First-principles data

compound & symmetry & system & method & remark & result & observed \\
\hline
Zr2FeAg & P4/mmm & - & r²SCAN & - & imaginary part of the interband dielectric function at 3 eV 13; imaginary part of the interband dielectric function at 5 eV 8.1 & - \\
Ba2HgBiP & P21/m & - & r²SCAN+rVV10 & - & zz component of the Bi electric-field-gradient tensor in its principal axis system -46.4 ×10²¹ V/m²; asymmetry parameter of the electric field gradient at Bi 0.61; magnitude of e²qQ/h at the Bi site 473 MHz; highest nuclear quadrupole resonance frequency of bismuth 76.4 MHz; zz component of the P electric-field-gradient tensor in its principal axis system 7.35 ×10²¹ V/m²; asymmetry parameter of the electric field gradient at P 0.34 & - \\
Hf$_{5}$Si$_{3}$/Si(111) interface, with segregated S & - & - & r²SCAN with HSE06 band edges & this method failed its lab check & n-type SBH 0.49 eV; p-type SBH 0.63 eV & - \\
olivine-type Ca$_{2}$GeO$_{4}$ & - & Ca 2p XPS peak, reference: calcium, in space group 225 & r²SCAN & - & core-electron binding energy (CEBE) measured from the VB top 343.77 eV; XPS binding energy shift -2.43 eV; initial-state shift -5.37 eV; final-state screening contribution to the chemical shift 2.94 eV & - \\
USnF6 & P2/c & - & HSE & - & calculated direct band gap 3.38 eV & - \\
Mn$_{3}$Na$_{2}$Cl$_{8}$ & R$\bar{3}$m, no. 166 & - & r²SCAN+U & - & closest Mn–Cl contact distance 2.55 Å; closest Na–Cl contact distance 2.81 Å & - \\
Sr3Mg2Cu2As4 & P-3m1 & Sr vacancy, site 2c at 0 0 0.27, in the growth that favours it most & r²SCAN with HSE06 band edges & - & formation energy ΔE$_{f}$ with the Fermi level at the center of the bandgap 0.62 eV & - \\
K3SnOF5 & P21 & - & r²SCAN & - & volume per atom 17 Å³/atom & - \\
C$_{8}$H$_{4}$F$_{3}$NO$_{3}$ & Pnma, no. 62 & - & HSE & - & calculated direct band gap 3.79 eV; calculated electronic band gap E$_{g}$ with SOC included 3.79 eV & - \\
WCaSr$_{2}$O$_{6}$ & Pmmn, no. 59 & - & HSE & - & calculated direct band gap 4.34 eV; calculated electronic band gap E$_{g}$ with SOC included 4.31 eV; calculated smallest same-k valence-to-conduction gap with SOC 4.33 eV & WCaSr2O6 (P21/c): optical gap = 3.6 eV (at room temperature, from the onset of optical absorption); WCaSr2O6 (double perovskite, P21/c): band gap = 3.51 eV (powder, optical gap quoted from earlier work) \\
Fe$_{10}$OF$_{19}$ & Amm2, no. 38 & - & r²SCAN+U & - & effective mass of electrons 31.00 m0 & - \\
Al$_{2}$Cu$_{2}$Se$_{3}$S & C2, no. 5 & N substituting for Se, 4c lattice site at (0.25, 0.73, 0.75) in reduced coordinates & HSE & further charges may be stable & E(0/1-) - E$_{VBM}$ 0.31 eV; E$_{CBM}$ - E(0/1-) 2.16 eV & - \\
CuNb$_{8}$ & Fmmm, no. 69 & - & r²SCAN & - & volume per atom 17 Å³/atom & - \\
B1 CeN & - & absolute temperature 300 K & r²SCAN & - & median heat-carrier MFP 47 nm; median group speed of heat-conducting phonon modes 2.7 km/s; median phonon scattering time for heat-carrying modes 16 ps & - \\
Ru$_{3}$Hf$_{2}$Sc & P$\bar{3}$m1, no. 164 & - & r²SCAN & - & average net Bader charge per Sc atom 1.53 e; average net Bader charge per Hf atom 1.54 e; average net Bader charge per Ru atom -1.54 e & - \\
ScBiCa$_{2}$O$_{6}$ & P2$_{1}$/c, no. 14 & absolute temperature 300 K & r²SCAN & - & κ$_{L}$ along a in a single 100 nm grain 2.9 W/(m K); lattice thermal conductivity along the b axis within a single 100 nm grain 2.8 W/(m K); lattice thermal conductivity along the c axis within a single 100 nm grain 3.0 W/(m K) & - \\